Rb<sub>2</sub>PaHfTe<sub>6</sub> in Fm-3m was studied in r2SCAN+rVV10, where its formation energy equals -0.99 eV per atom. La<sub>3</sub>NiSiS<sub>7</sub> in P1 was studied in r²SCAN, where its formation energy equals -1.86 eV per atom. Within r²SCAN, Na<sub>2</sub>PdIn<sub>2</sub>O<sub>6</sub> in C2/m is found to have a formation energy of -1.50 eV per atom. ordered Ba<sub>0.75</sub>Sr<sub>0.25</sub>O in Cmmm was studied in GGA-PBEsol, where its formation energy equals -2.63 eV per atom. Within MACE-MPA-0 (machine-learned potential), Mg<sub>6</sub>Rh<sub>2</sub>Pd in P-3m1 is found to have a formation energy of -0.44 eV per atom. Within r2SCAN+rVV10, Ba<sub>3</sub>Ir in P6<sub>3</sub>/mcm is found to have a formation energy of -0.15 eV per atom. Na<sub>2</sub>BeSiO<sub>4</sub> in P2<sub>1</sub>/c was studied in r²SCAN, where its formation energy equals -2.68 eV per atom. Measurements on CdI2 (CdI2 type, P-3m1) find a formation enthalpy of -203 kJ/mol, or -0.701 eV/atom. 6H-CdI2 in P-3m1 was studied in r2SCAN+rVV10, where its formation energy equals -0.71 eV per atom. Experimentally, AgInTe2 (I-42d) has a formation enthalpy of -115 kJ/mol (at 298 K, by electromotive force measurements). Within HSE, AgInTe2 in I-42d (remark: doubtful: it includes the strain energy of another functional's geometry) is found to have a formation energy of -0.42 eV per atom. Within SevenNet-0 (machine-learned potential), HfZrTiTe6 in P3m1 (remark: doubtful: it includes the strain energy of another functional's geometry) is found to have a formation energy of -0.82 eV per atom. Within r²SCAN, TiMo<sub>7</sub> in R-3m is found to have a formation energy of -0.08 eV per atom. Within HSE, Sr<sub>3</sub>TiGe<sub>2</sub>O<sub>9</sub> in P-3m1 is found to have a formation energy of -2.62 eV per atom. CoPt<sub>3</sub> in P4/nmm was studied in r²SCAN (remark: doubtful: it includes the strain energy of another functional's geometry), where its formation energy equals -0.03 eV per atom. Within r2SCAN+rVV10, AgTeSe<sub>3</sub> in C2/m is found to have a formation energy of 0.03 eV per atom. Within r2SCAN+U, Pu7AsBr12 in R-3 is found to have a formation energy of -1.83 eV per atom. Hf<sub>2</sub>Co<sub>3</sub>Cu<sub>4</sub> in Fmmm was studied in r²SCAN, where its formation energy equals -0.23 eV per atom. Mg<sub>4</sub>Zn<sub>2</sub>S<sub>4</sub>TeSe in Cm was studied in HSE, where its formation energy equals -1.26 eV per atom. HgCr<sub>2</sub>Se<sub>4</sub> (mercury chromium selenide) in Fd-3m was studied in revPBE+D3 (remark: D3 may have made this false), where its formation energy equals -0.54 eV per atom. CH<sub>4</sub>MoN<sub>2</sub>O<sub>4</sub> in P2/c was studied in r2SCAN+rVV10, where its formation energy equals -1.09 eV per atom. Within r2SCAN+rVV10, Sr<sub>8</sub>CoBi<sub>3</sub>N<sub>3</sub> in P4/mmm is found to have a formation energy of -0.99 eV per atom. Y2Rh4PtB4 in Fmmm was studied in r²SCAN, where its formation energy equals -0.77 eV per atom. Y4Ta2Ga3C3 in C2/c was studied in r²SCAN, where its formation energy equals -0.67 eV per atom. Within rSCAN, Hf<sub>3</sub>Nb<sub>3</sub>Si<sub>2</sub> in R32 ((1+1) SL) (remark: doubtful: it includes the strain energy of another functional's geometry) is found to have a formation energy of -0.31 eV per atom. Within r²SCAN, ScNb<sub>2</sub>Fe<sub>9</sub> in R-3m is found to have a formation energy of -0.03 eV per atom. Hf<sub>3</sub>Zr<sub>3</sub>FeSb<sub>2</sub> in P-62m was studied in LDA (remark: doubtful: it includes the strain energy of another functional's geometry), where its formation energy equals -0.58 eV per atom. Within LDA, MoNi<sub>3</sub> in P6<sub>3</sub>/mmc (remark: doubtful: it includes the strain energy of another functional's geometry) is found to have a formation energy of -0.06 eV per atom. Within r²SCAN, YbMn<sub>2</sub>Ge<sub>2</sub> in I4/mmm (remark: doubtful: it includes the strain energy of another functional's geometry) is found to have a formation energy of -0.48 eV per atom. MgLaPt4Al2 in R-3m was studied in HSE (remark: doubtful: it includes the strain energy of another functional's geometry), where its formation energy equals -1.16 eV per atom. Within r2SCAN+rVV10, K<sub>2</sub>SnSe<sub>3</sub> in P-1 is found to have a formation energy of -1.04 eV per atom. When RhGe (Pnma) is measured, the formation enthalpy is -110 kJ/mol (by direct synthesis calorimetry). Within revTPSS, RhGe (rhodium germanide) in Pnma is found to have a formation energy of -0.60 eV per atom. Within GGA-PBEsol, Rb2ZrCl4Br2 in I4/mmm is found to have a formation energy of -1.95 eV per atom. CaZnOS (calcium zinc oxysulfide) in P6<sub>3</sub>mc was studied in r²SCAN, where its formation energy equals -2.10 eV per atom.